Computed values

Cs2CrCl4F2 (space group C2/m) / r2SCAN+U+rVV10 / E_f -2.1 eV atom⁻¹
Sr2Rh12Bi7 (space group P-6) / DFT (r2SCAN) / E_f -0.2 eV atom⁻¹
Li6LaAs3 (space group R3m) / DFT (r2SCAN) / E_f -1.0 eV atom⁻¹
Co3Al2Si (space group P-3m1) / DFT (r2SCAN) / E_f -0.5 eV atom⁻¹
Ta3Al2N (space group P4132) / DFT (r2SCAN) / E_f -0.7 eV atom⁻¹
Ag2FeTeO6 (space group P21/c) / r2SCAN+U / E_f -0.9 eV atom⁻¹
GaAl2Se3 (space group P-31m) / r2SCAN+rVV10 / E_f -0.8 eV atom⁻¹
Na2MgMn2O6 (space group C2/m) / r2SCAN+U / E_f -2.2 eV atom⁻¹
La2Rh2Ag (space group P2/m) / BEEF-vdW (remark: doubtful: it includes the strain energy of another functional's geometry) / E_f -0.6 eV atom⁻¹
HfSnPb (space group C2/m), 2 + 2 superlattice / DFT (r2SCAN) / E_f -0.1 eV atom⁻¹
CaZrNb2B8 (space group Immm) / r2SCAN+SOC / E_f -0.8 eV atom⁻¹
tantalum hemicarbide (space group I4/mcm) / PET-MAD-S 1.6 (machine-learned potential) / E_f -0.2 eV atom⁻¹; vs expt.: Ta2C (P-3m1): formation enthalpy = -208.4 kJ/mol, or -0.71985 eV/atom (298.15 K)
BaCa2F6 (space group Immm) / r2SCAN+rVV10 / E_f -4.2 eV atom⁻¹
Fe2RhCu (space group Cmmm) / DFT (r2SCAN) / E_f 0.0 eV atom⁻¹
CuPt-ordered GaAlAs2 (space group R3m) / SCAN (remark: doubtful: it includes the strain energy of another functional's geometry) / E_f -0.5 eV atom⁻¹
Bi2LaGaO6 (space group R3) / MACE-MPA-0+D3(BJ) (machine-learned potential) / E_f -2.1 eV atom⁻¹
MgNiIn (space group Fddd) / DFT (r2SCAN) / E_f -0.2 eV atom⁻¹
YAu2 (space group I4/mmm) / DFT (r2SCAN) / E_f -0.9 eV atom⁻¹; vs expt.: formation enthalpy = -253.8 kJ/mol (high-temperature direct synthesis calorimetry)
NaCoNbS3 (space group P21/m) / DFT (r2SCAN) / E_f -1.1 eV atom⁻¹
Cs2TlCu2Br7 (space group I4/mmm) / r2SCAN+rVV10 / E_f -1.1 eV atom⁻¹
Ni4Si (space group I4/m) / PET-OMat-S (machine-learned potential) / E_f -0.3 eV atom⁻¹
Ti4Fe2AlC5 (space group P63/mmc) / DFT (r2SCAN) / E_f -0.6 eV atom⁻¹
Fe7InC2 (space group Fm-3m) / hybrid DFT (HSE06) / E_f 0.2 eV atom⁻¹
In6P5Sb (space group C222) / PET-MAD-S 1.6 (machine-learned potential) / E_f -0.3 eV atom⁻¹